First-principles data

Within DFT (r2SCAN), LaHS (space group P63/mmc) is found to have an electron effective mass of 0.48 electron masses.
CaNb2Ru3 (space group P4/mmm) was studied in OFR2, where its volume equals 17 Å³ per atom.
Within r²SCAN+U, SnVO(PO4) (space group P-1) (at 600 K) is found to have a frequency below which heat is carried in 100 nm grains (50%) of 91 cm-1 and a frequency below which heat is carried in 100 nm grains (90%) of 472 cm-1.
Within DD-RSH-CAM, ScAl3C3 (space group P63/mmc) is found to have a calculated excess of the least direct gap over the band gap by DD-RSH-CAM of 1.57 eV.
Within DFT (r2SCAN), the (301) surface of UNi8 (space group I4/mmm) (no spin) is found to have a surface energy of 1.9 J/m².
Within DFT (r2SCAN), a random substitutional alloy of TixHf1−xSi (x = 0.75) (space group Pnma, orthorhombic) is found to have a formation energy of -0.8 eV per atom.
Within DFT (r2SCAN), LaInO3 (space group P63cm) (remark: signs depend on the cell's orientation) is found to have an electrons' part of the Pockels coefficient (r33) of -0.11 pm/V, an electrons' part of the Pockels coefficient (r13) of 0.11 pm/V and an electrons' part of the Pockels coefficient (r51) of 0.11 pm/V.
Within r²SCAN+rVV10, rhombohedral CeLa3K3Se8 (space group R-3m, rhombohedral) is found to have a quadrupole coupling size (La) of 27.4 MHz, a highest NQR line (La) of 5.81 MHz, a field gradient Vzz (Ce) of 6.08 ×10²¹ V/m² and a field gradient's asymmetry (Ce) of 0.00.
Within r²SCAN+rVV10, ilmenite-type TlSbO3 (at 300 K) is found to have a cubic forces at classical thermal displacements percent of harmonic of 14, a four phonon percent of heat carrying phonons scattering of 8 and a tunnelling percent of conductivity of 4.
rhombohedral Gd4Ba3O9 (space group R3, rhombohedral) was studied in DFT (r2SCAN), where its magnetic moment equals 0.0 μB per atom.
orthorhombic Pt3MgO6 (space group Cmmm, orthorhombic) (temperature: 300, mass of: Mg, mass: 195.0) was studied in Boltzmann equation in the hybrid HSE06, with Mg's mass set to 195, where its mean lattice thermal conductivity at 300 K by the Boltzmann equation in HSE06, with one element's mass changed equals 19.91 W/(m K), its lattice thermal conductivity in its best direction at 300 K by the Boltzmann equation in HSE06, with one element's mass changed equals 28.92 W/(m K), its lattice thermal conductivity in its worst direction at 300 K by the Boltzmann equation in HSE06, with one element's mass changed equals 13.23 W/(m K), its ratio of the best direction's lattice thermal conductivity to the worst's at 300 K by the Boltzmann equation in HSE06, with one element's mass changed equals 2.19, its mean lattice thermal conductivity with one isotope of each element at 300 K by the Boltzmann equation in HSE06, with one element's mass changed equals 20.67 W/(m K) and its mean width of the phonons, as a share of their frequency, at 300 K by the Boltzmann equation in HSE06, with one element's mass changed equals 0.94 %.
monoclinic CrZnTlSe3 (space group P21/m, monoclinic) was studied in DFT (r2SCAN), where its volume equals 25 Å³ per atom.
In experiments on Cu3NbSe4 (P-43m), the band gap is 2.17 eV (powder, diffuse reflectance edge). Within DFT-LDA, Cu3NbSe4 (space group I-42m) is found to have a calculated band gap of 0.2 eV.
monoclinic rubidium lithium molybdate (space group Cc, monoclinic) was studied in hybrid DFT (HSE06), where its calculated least direct gap equals 6.17 eV and its calculated band gap with spin-orbit coupling equals 6.15 eV.
A small electron polaron in rhombohedral Ga2SrAs2O7 (space group R32, rhombohedral) was studied in DFT (r2SCAN) (remark: The perfect crystal gains by a distortion that a defect or a carrier set off in another calculation, so it is probably unstable at 0 K, and these numbers are for the undistorted form), where its trapping energy equals 0.95 eV, its level below conduction band equals 2.90 eV, its distortion energy equals 1.95 eV and its hopping barrier equals 0.27 eV.
Within DFT (r2SCAN), orthorhombic ZrNiBaS3 (space group Cmcm, orthorhombic) is found to have a formation energy of -1.8 eV per atom.